DFT results

Q: What does r2SCAN meta-GGA give for PdRhZrHf (space group F$\bar{4}$3m)?
A: The D(E$_F$) with spin-orbit interaction is 0.83 per eV per atom.

Q: What does r²SCAN+rVV10 with HSE06 band edges give for Au(111) (Fm$\bar{3}$m) on a La$_2$Zr$_2$O$_7$(110) (Fd$\bar{3}$m) substrate (remark: this method failed a lab check: a barrier's change between two metals on one substrate)?
A: The n-SBH is 2.73 eV and the p-SBH is 2.81 eV.

Task: estimate the HSE06 + spin-orbit coupling result for ordered In$_{0.5}$Al$_{0.5}$Sb (space group I$\bar{4}$2d).
Answer: S$_{undoped}$(600 K) with DOS scattering -904 uV/K and S$_{undoped}$(900 K) with DOS scattering -544 uV/K

Q: What does r2SCAN meta-GGA give for Ti6Co2N (space group P21/c)?
A: The V/N is 14.1 Å³/atom.

When Al2SrSi2 (P-3m1) is measured, the bulk modulus is 64 GPa (alpha, trigonal CaAl2Si2-type, powder, 300 K, high-pressure synchrotron XRPD).
Task: estimate the r2SCAN meta-GGA result for Al$_2$SrSi$_2$ (space group P$\bar{3}$m1).
Answer: modulus of rigidity (G) 44.8 GPa, Young modulus 109 GPa, lateral contraction ratio ν 0.22, D$_{calc}$ 2.90 g cm⁻³, inverse volume compressibility 63.3 GPa and universal anisotropy factor A$_U$ 0.35

Task: estimate the optB86b-vdW+U result for plutonium oxide chloride (space group P4/nmm).
Answer: largest on-site spin moment 5.088 Bohr magnetons

Task: estimate the r2SCAN meta-GGA result for orthorhombic Ba2SiO4 (space group Pnma).
Answer: modulus of rigidity (G) 38 GPa and Young modulus 98 GPa

Q: What does r²SCAN + spin-orbit coupling give for Pb$_3$Li$_8$ (space group R$\bar{3}$m) (remark: The undoped crystal's own electrons and holes change the coefficient by 10 μV/K or more up to 10²⁰ per cm³ at 300 K, up to 10²¹ at 600 K and up to 10²¹ at 900 K, and the second set's often at heavier doping and lower temperature too. Those values hang on the overlap, and on giving electrons and holes the same relaxation time. r2SCAN can close a real gap. HSE06 gives these bands no gap)?
A: The 300 K conductivity-to-relaxation-time ratio (undoped) is 290 ×10¹⁸ per Ω m s, the 600 K conductivity-to-relaxation-time ratio (undoped) is 290 ×10¹⁸ per Ω m s and the 900 K conductivity-to-relaxation-time ratio (undoped) is 290 ×10¹⁸ per Ω m s.

Q: What does r2SCAN meta-GGA give for Ti$_3$Cu$_2$P$_6$TeO$_{24}$ (space group R3)?
A: The electric field gradient V$_{zz}$ at Te is -0.79 ×10²¹ V/m² and the Te-site field-gradient asymmetry parameter is 0.00.

Q: What does r2SCAN meta-GGA give for CaP$_4$ (space group P2$_1$/c)?
A: The Fröhlich α (electrons) is 0.796, the polaron binding energy for electrons is 19 meV, the polaron effective mass m*$_p$ (electron) is 0.85 m_e, the Fröhlich α (holes) is 0.690, the binding energy of the hole polaron is 17 meV and the polaron-renormalized hole effective mass is 0.67 m_e.

Q: What does r2SCAN meta-GGA give for Fe3RhIr2 (space group Cmmm)?
A: The C$_{44}$ is 158 GPa, the C$_{55}$ is 158 GPa and the C$_{66}$ is 47.1 GPa.

Q: What does r²SCAN+rVV10 with HSE06 band edges give for the CdS(110) (F$\bar{4}$3m)/BaTiO$_3$(100) (P4mm) heterointerface?
A: The valence band offset E$_v$(CdS) − E$_v$(BaTiO$_3$) is 1.56 eV and the conduction band offset E$_c$(CdS) − E$_c$(BaTiO$_3$) is 0.386 eV.